Calculated properties

crystal & space group & case & theory & result & experimental value \\
\hline
PBr3 & Pnma & - & r2SCAN+rVV10 shifted to the HSE06 gap & refractive index for 589 nm light polarised parallel to the a-axis 1.92; index of refraction for b-polarized light (589 nm) 2.16; refractive index at 589 nm for light polarized along c 2.15 & - \\
Cs4Tl3AgBr8 & R-3m, rhombohedral & - & r2SCAN+rVV10 & energy above hull (E_hull) 79 meV atom⁻¹; cohesive energy Ec 2.94 eV/atom; density 5.04 g cm⁻³; formation enthalpy with spin-orbit coupling -1.334 eV/atom & - \\
Th3PaSe4 & I4/mmm, tetragonal & - & r2SCAN+rVV10 & DOS at the Fermi level (SOC included) 0.85 per eV per atom & - \\
CsNdZnTe3 & Cmcm, orthorhombic & - & r2SCAN+rVV10 & one-dimensional rms displacement of Cs atoms at 0 K 0.051 Å; one-dimensional rms displacement of Nd atoms at 0 K 0.040 Å; one-dimensional rms displacement of Zn atoms at 0 K 0.053 Å; one-dimensional rms displacement of Te atoms at 0 K 0.042 Å & - \\
Sr3Cu2Ga7 & R-3m & - & DFT (r2SCAN) & average volume per atom 20.1 Å^3/atom & - \\
Ca2In2O5 & Ima2, orthorhombic & free carriers (electrons) & HSE06 + spin-orbit coupling & Seebeck coefficient (1e+18 cm⁻³ doping, 900 K) -506 μV/K; Seebeck coefficient (1e+19 cm⁻³ doping, 900 K) -310 μV/K; Seebeck coefficient (1e+20 cm⁻³ doping, 900 K) -134 μV/K & - \\
AlSb0.3125P0.6875/GaSb0.5P0.5 heterostructure, (001) orientation, at the in-plane lattice constant of AlAs & - & - & HSE06 + spin-orbit coupling & conduction band offset (GaSb0.5P0.5 relative to AlSb0.3125P0.6875) 0.410 eV; valence band offset (AlSb0.3125P0.6875 relative to GaSb0.5P0.5) -0.576 eV; computed band gap of AlSb0.3125P0.6875 1.45 eV; computed band gap of GaSb0.5P0.5 1.28 eV & - \\
Sr4NiO6 & R-3c, rhombohedral & - & r2SCAN+U & static k value 15.2 & - \\
clinopyroxene SrCoGe2O6 & - & - & DFT (r2SCAN) & formation enthalpy -2.04 eV/atom & - \\
NaOsH2Cl8 & C2/m, monoclinic & - & r2SCAN+rVV10 & me* (DOS) 5.7 m_e; effective DOS Nc (T = 300 K) 3.4e+20 cm⁻³; energy distance to the next-lowest conduction band with the same spin orientation 0.10 eV; hole mass 1.9 m_e; density-of-states mass md* for holes 3.0 m_e; valence-band effective DOS at 300 K 1.3e+20 cm⁻³ & - \\
Ag2CdZrSSe3 & Amm2, orthorhombic & - & DFT (r2SCAN) & formation enthalpy -0.72 eV/atom & - \\
InGa7As8 & F-43m & (110) surface, ending in InGa3As4 over Ga4As4, from the bulk band edges & DFT (r2SCAN) & surface ionization potential 5.05 eV & - \\
ScMg8Pd6 & R-3 & - & DFT (r2SCAN) & Re(ε) at 633 nm -12; Im(ε) at 633 nm 11 & - \\
Ba2BiFeS5 & Pnma, orthorhombic & - & DFT-LDA & spin moment per Fe atom 2.98 μB & ordered moment 3.78 μB (orthorhombic Pnma, for Fe, neutron powder diffraction) \\
orthorhombic perovskite TbFeO3 & - & - & r2SCAN+D4, with HSE06's ε∞ & static k value 27.7 & static permittivity 21.7 (orthorhombic perovskite, single crystal, along c, 300 K, infrared reflectivity fit) \\
SrAg5(0001) deposited on barium orthostannate (001) & - & - & r2SCAN+rVV10 & shortest nearest-neighbour distance across the interface 2.39 Å; dipole-induced potential shift at the interface 2.10 eV & - \\